Simulation summary

1. barium bismuth iodide Ba2BiI in R-3m: hybrid DFT (HSE06) theoretical VBM–CBM gap 1.36 eV
2. potassium vanadium telluride K3VTe4 in I-43m: r²SCAN+rVV10 conduction-band effective mass 1.10 m_0
3. O3-type FeNaO2: DFT (PBEsol) (remark: not the ground state; doubtful: the run may have ended in a false, metastable or unconverged electronic or spin state) magnetic moment per atom 1.18 Bohr magnetons per atom [experimental value: saturation moment per atom 1.25 μB (in a saturating field, pulsed-field magnetization to 25 T)]
4. calcium uranium plutonium nitride Ca2UPuN4 in P2/m: DFT (r2SCAN) μ0M 0.57 T, spin polarization at the Fermi level 100 %
5. Ru-Zn compound Ru3Zn in P-6m2, ε_biax = +2% in the (10-10) plane, all other strains zero: DFT (PBEsol) lowest optical-branch frequency at the BZ center (negative for an imaginary mode) 85.65 cm^-1
6. Sn2Ba2Sb2As in C2/m: r²SCAN+rVV10 electric field gradient (EFG) Vzz at barium nuclei -3.75 ×10²¹ V/m², EFG asymmetry parameter η at the Ba site 0.05, absolute value of eQV_zz/h at the barium nucleus 21.4 MHz, highest Ba NQR frequency 10.7 MHz, electric field gradient (EFG) Vzz at tin nuclei 5.81 ×10²¹ V/m², EFG asymmetry parameter η at the Sn site 0.23
7. YRu2Sb2 in I4/mmm: DFT (r2SCAN) electric field gradient (EFG) Vzz at yttrium nuclei -3.42 ×10²¹ V/m², EFG asymmetry parameter η at the Y site 0.00, electric field gradient (EFG) Vzz at ruthenium nuclei -1.18 ×10²¹ V/m², EFG asymmetry parameter η at the Ru site 0.00, absolute value of eQV_zz/h at the ruthenium nucleus 13.1 MHz, highest Ru NQR frequency 3.92 MHz
8. tetragonal CaO2(001)/hexagonal GaN(10-10) heterointerface: r²SCAN+rVV10 with HSE06 band edges VBM of CaO2 relative to GaN -0.46 eV, CBM of CaO2 relative to GaN 1.45 eV